Task: estimate the r²SCAN+rVV10 result for 60Al2O3–40La2O3 glass (mol%) (remark: a learned potential made the glass).
Answer: density 4.70 g/cm³

Q: What does r²SCAN give for Mg2NbN3 in C2/c?
A: The rms displacement at 298 K (Mg, a) is 0.070 Å, the rms displacement at 298 K (Mg, b) is 0.074 Å, the rms displacement at 298 K (Mg, c) is 0.072 Å, the rms displacement at 298 K (Nb, a) is 0.063 Å, the rms displacement at 298 K (Nb, b) is 0.056 Å and the rms displacement at 298 K (Nb, c) is 0.054 Å.

Task: estimate the r²SCAN result for CuCrHfS4 in Imma (T = 300 K).
Answer: frequency below which heat is carried in 100 nm grains (50%) 54 cm-1 and frequency below which heat is carried in 100 nm grains (90%) 183 cm-1

Q: What does r²SCAN+rVV10 give for MnAl2Te4 in I-4?
A: The gap slope with pressure is -52.1 meV/GPa, the calculated gap slope with log volume is 1.72 eV, the calculated least direct gap slope with log volume is 2.93 eV, the log moment slope with log volume is 0.06 and the hydrostatic bulk modulus is 33.0 GPa.

Q: What does r²SCAN give for Y2NiZn5 in Cmcm?
A: The mean Bader charge (Y) is 1.66 e, the mean Bader charge (Ni) is -1.08 e and the mean Bader charge (Zn) is -0.45 e.

Task: estimate the r²SCAN result for ZrPd2Zn2 in C2/m.
Answer: resistivity times mean free path along worst axis 19.6 ×10⁻¹⁶ Ω m²

Q: What does r²SCAN give for Mg5NbRh6 in Cmmm?
A: The net magnetic moment is 0.00 μB per atom.

Q: What does r²SCAN give for TiTaMnCo in P4mm?
A: The electrons per atom (filled shells, Ti 3d) is 2.9, the band centre from the Fermi level (filled shells, Ti 3d) is -2.10 eV, the electrons per atom (filled shells, Ta 5d) is 4.1, the band centre from the Fermi level (filled shells, Ta 5d) is -2.92 eV, the electrons per atom (filled shells, Mn 3d) is 6.0 and the band centre from the Fermi level (filled shells, Mn 3d) is -1.78 eV.

Task: estimate the r²SCAN with HSE06 band edges result for the point defect Cl_O in Nb2P4O15 in P2_1 (position 2a, x/a = 0.16, y/b = 0.21, z/c = 0.32) (remark: further charges may be stable).
Answer: zero phonon line (hole capture at charge 0) 3.88 eV, relaxation energy (hole capture at charge 0) 0.90 eV, mean phonon energy (hole capture at charge 0) 105 meV, lower bound on the Huang Rhys factor (hole capture at charge 0) 8.6 and emission peak if radiative (hole capture at charge 0) 2.98 eV

Q: What does r²SCAN give for La4AuSn in P21/m?
A: The nearest neighbours (La–Au) is 2.94 Å, the nearest neighbours (La–La) is 3.26 Å and the nearest neighbours (La–Sn) is 3.34 Å.

Task: estimate the r²SCAN+rVV10 result for Ba2LaInTe4 in P2/m.
Answer: bulk over shear modulus 1.85, longitudinal sound speed 3.26 km/s, transverse sound speed 1.83 km/s, mean sound speed 2.04 km/s, Debye temperature 178 K and minimum lattice thermal conductivity 0.33 W/(m K)

Task: estimate the r²SCAN result for Ba2Pt4Ge3Sb in P-4m2.
Answer: reflectance (450 nm) 43 %, reflectance (550 nm) 59 %, reflectance (633 nm) 58 % and reflectance (650 nm) 57 %

Q: What does r²SCAN give for Li2Sc2IrPdSn2 in P-4m2?
A: The plasma frequency is 3.12 eV, the rms Fermi velocity is 3.94 ×10⁵ m/s, the resistivity times mean free path is 21.2 ×10⁻¹⁶ Ω m², the lowest plasma frequency is 2.84 eV, the highest plasma frequency is 3.25 eV and the resistivity times mean free path along best axis is 19.3 ×10⁻¹⁶ Ω m².

Q: What does r²SCAN+rVV10 give for amorphous As10Ge6Te76Se8 (remark: a learned potential made the glass; this method failed its lab check; its conductivities tend to be low)?
A: The Allen-Feldman thermal conductivity (100 K) is 0.130 W/(m K), the Allen-Feldman thermal conductivity (150 K) is 0.134 W/(m K), the Allen-Feldman thermal conductivity (200 K) is 0.136 W/(m K), the Allen-Feldman thermal conductivity (250 K) is 0.136 W/(m K), the Allen-Feldman thermal conductivity (400 K) is 0.137 W/(m K) and the Allen-Feldman thermal conductivity (500 K) is 0.137 W/(m K).

Task: estimate the r²SCAN+rVV10 result for CsRb2YI6 in R3.
Answer: volume 51.5 Å³ per atom

Q: What does r²SCAN+rVV10 give for α-HgI2 in P42/nmc?
A: The calculated band gap is 1.46 eV.
Experimentally, it has a band gap of 2.13 eV.

Task: estimate the r²SCAN+rVV10 result for Au(001)/Pb-terminated PbTiO3(100) (remark: this method failed a lab check: a work of adhesion's change between two substrates).
Answer: work of separation 0.75 J/m², work of adhesion (at most twice the metal's surface energy) 0.75 J/m² and contact angle 117 degrees

Task: estimate the r²SCAN+U result for CuAs2O6 in P42/mnm.
Answer: net magnetic moment 0.00 μB per atom

Task: estimate the r²SCAN result for cesium iodate (CsIO3) in Pmn2_1.
Answer: elastic constant (C44) 15.8 GPa, elastic constant (C55) 11.4 GPa and elastic constant (C66) 18.5 GPa

Task: estimate the r²SCAN result for YZnAl in C2/m.
Answer: resistivity times mean free path along worst axis 21.6 ×10⁻¹⁶ Ω m² and spin polarisation of current 23 %

Task: estimate the HSE result for Bi2CuPdO6 in P21/c.
Answer: calculated band gap 1.79 eV

Task: estimate the r²SCAN+rVV10 result for C18H26N2O14S2 in P-1.
Answer: energy above hull 155 meV/atom, cohesive energy 4.68 eV/atom and density 1.69 g/cm³

Task: estimate the r²SCAN result for TiH2/3C-SiC(110).
Answer: interface energy 1.78 J/m²

Task: estimate the r²SCAN result for Mg6ZnSn in Amm2.
Answer: mean Bader charge (Zn) -2.01 e and mean Bader charge (Sn) -2.66 e

Q: What does r²SCAN+U+rVV10 give for Rb2NaVI6 in C2/m?
A: The electron density of states mass is 4.1 m_e, the effective density of conduction states at 300 K is 2.1e+20 per cm³, the distance to the next conduction band of its spin is 0.81 eV, the distance to the conduction bottom of the other spin is 1.27 eV, the hole mass is 1.4 m_e and the hole density of states mass is 1.8 m_e.

Q: What does r²SCAN+rVV10 give for Sr2PtSb2 in C2/m?
A: The volume is 29.3 Å³ per atom.

Q: What does r²SCAN give for Zr3CoIr2Al3 in P-62m?
A: The bulk modulus is 166 GPa.

Q: What does r²SCAN+rVV10 give for BaSrNiGe in R3m?
A: The shear modulus is 7.9 GPa, the Young's modulus is 21.1 GPa, the Poisson ratio is 0.34, the density is 4.47 g/cm³, the hydrostatic bulk modulus is 20.6 GPa and the universal anisotropy index is 5.9.

Task: estimate the r²SCAN result for Hf3GaC2 in P6_3/mmc.
Answer: volume 15.0 Å³ per atom

Q: What does HSE give for LuPd5Al2 in I4/mmm (remark: doubtful: it includes the strain energy of another functional's geometry)?
A: The formation energy is -1.13 eV per atom.

Q: What does LAK give for alpha-nickel(II) sulfide?
A: The elastic constant C33 is 151 GPa, the elastic constant C44 is 32.4 GPa and the elastic constant C66 is 56.8 GPa.

Task: estimate the PET-MAD-S 1.6+D3(BJ) (machine-learned potential) result for RbBrF in I4/mmm.
Answer: formation energy -2.11 eV per atom